Simulation summary

Sr<sub>8</sub>Cu<sub>4</sub>Mn<sub>3</sub>O<sub>20</sub> (space group P4/mmm)
functional: r2SCAN+rVV10
volume: 12.5 Å³/atom

Ag<sub>2</sub>GeS<sub>3</sub> (space group Cmc2<sub>1</sub>)
functional: HSE06
calculated E<sub>gap</sub>: 1.70 eV
measured: optical gap 2.04 eV (extrapolated as for an indirect gap, at an unstated temperature, by diffuse reflectance, on a polycrystalline sample)

ZrMoN2 (space group P-6m2)
functional: MACE-MPA-0 (machine-learned potential)
remark: doubtful: it relaxed to a cell whose proportions differ from the given one's by over 8%
bulk modulus B: 222 GPa

Rb<sub>2</sub>O<sub>6</sub>IBr (space group R3m)
functional: PET-OMAD-S (machine-learned potential)
G<sub>H</sub>: 13.99 GPa
VRH Young's modulus: 34.15 GPa
elastic stiffness constant C<sub>11</sub>: 45.12 GPa
elastic stiffness constant C<sub>12</sub>: 12.93 GPa
elastic stiffness constant C<sub>13</sub>: 11.03 GPa
elastic stiffness constant C<sub>33</sub>: 28.22 GPa

orthorhombic thallium monoiodide
functional: an optimally tuned hybrid (PBE-based)
tuned short-range exact-exchange admixture: 36.2 %
WF spread Ω for the orbital used to tune the hybrid: 4.89 Å²

manganese(II) tellurite (space group Pnma), double counting: following, kelvin: 600
functional: PBEsol+DMFT at 600 K
share of the density of states projected onto magnetic ions at the poorer gap edge in dynamical mean-field theory (0 if there is no gap or a wide band sets it): 3 %
site-averaged persistent magnetic moment μ_Mn in DMFT: 4.9 μB

CaSiP2 (space group P212121)
functional: r2SCAN
calculated E<sub>gap</sub>: 2.13 eV

KCu<sub>2</sub>GaS<sub>3</sub> (space group Ama2), element: K
functional: a learned potential, harmonic, on a structure that the potential relaxed and DFT didn't
MLIP-predicted lowest ω<sub>opt</sub>(Γ) (< 0 if imaginary): 36 cm^-1
maximum phonon frequency at Γ from a machine-learned interatomic potential (no NAC): 428 cm^-1
MLIP-predicted frequency of the softest cell-doubling mode (negative for an unstable mode): -15 cm^-1
wavenumber of the largest imaginary mode from a machine-learned force field (written as negative, 0 if absent): -15 cm^-1
highest phonon wavenumber calculated with a machine-learning force field: 438 cm^-1